Compound & Space group & System & Functional & Result & observed \\
\hline
LaCuGa11 & C2/m & - & r²SCAN & E$_{hull}$ 148 meV atom⁻¹; cohesive energy E$_{c}$ 3.12 eV atom⁻¹; D(E$_{F}$) 0.39 per eV per atom; band-structure Sommerfeld coefficient γ$_{band}$ 12.0 mJ/(mol K²); ρ 6.79 g/cm³ & - \\
Li$_{5}$GaO$_{4}$ & No. 61 & - & r²SCAN & phonon entropy at 50 K 4 J/(mol K); phonon entropy at 100 K 21 J/(mol K); phonon entropy at 200 K 80 J/(mol K); phonon entropy at 298 K 142 J/(mol K); phonon entropy at 600 K 287 J/(mol K); phonon entropy at 1000 K 407 J/(mol K) & - \\
HgCd2S3 & Cc & - & r²SCAN+rVV10 & constant-volume heat capacity at 50 K 57.6 J/(mol K); constant-volume heat capacity at 100 K 93.6 J/(mol K); constant-volume heat capacity at 200 K 128.4 J/(mol K); constant-volume heat capacity at 298 K 139.2 J/(mol K); constant-volume heat capacity at 600 K 147.0 J/(mol K); constant-volume heat capacity at 1000 K 148.8 J/(mol K) & - \\
NiAuZn$_{4}$ & No. 12 & - & r²SCAN & E$_{hull}$ 49 meV atom⁻¹; cohesive energy E$_{c}$ 2.49 eV atom⁻¹; D(E$_{F}$) 0.32 per eV per atom; band-structure Sommerfeld coefficient γ$_{band}$ 4.56 mJ/(mol K²); ρ 10.44 g/cm³; energy of formation including the spin-orbit interaction -0.172 eV atom⁻¹ & - \\
hcp Eu & No. 194 & - & r²SCAN & E$_{hull}$ 7 meV atom⁻¹; cohesive energy E$_{c}$ 2.17 eV atom⁻¹; D(E$_{F}$) 1.59 per eV per atom; band-structure Sommerfeld coefficient γ$_{band}$ 3.76 mJ/(mol K²); ρ 5.91 g/cm³ & Eu (Im-3m): cohesive energy = 175.3 kJ/mol (heat of sublimation at 298 K), Sommerfeld coefficient = 5.8 mJ/(mol K²) (low-temperature specific heat), density = 5.283 g/cm³ \\
InTi$_{4}$N$_{3}$ & No. 194 & - & r²SCAN & E$_{hull}$ 0.0 meV atom⁻¹; cohesive energy E$_{c}$ 6.03 eV atom⁻¹; D(E$_{F}$) 0.23 per eV per atom; band-structure Sommerfeld coefficient γ$_{band}$ 4.32 mJ/(mol K²); ρ 6.12 g/cm³ & - \\
Pd4Te & P-421c & (001) surface, 8.6 Å film & PBEsol+DMFT & Sommerfeld coefficient γ 9.485 mJ/(mol K²) & - \\
MnP & No. 62 & double counting: fixed, bands: pbesol, kelvin: 600 & PBEsol+DMFT at 600 K with a fixed double counting, paramagnetic & paramagnetic DMFT band gap 0.0 eV; DFT+DMFT mass enhancement factor 1.60; Sommerfeld coefficient γ per formula unit from DMFT 7.9 mJ/(mol K²); largest long-lived local moment along one axis in paramagnetic DMFT 0.60 μ_B; largest equal-time local moment ⟨m_z²⟩^(1/2) from dynamical mean-field theory (DMFT) 1.93 μ_B & MnP (Pnma): band gap = 0 eV (a metal, no gap), Sommerfeld coefficient = 8.3 mJ/(mol K²) (roughly) \\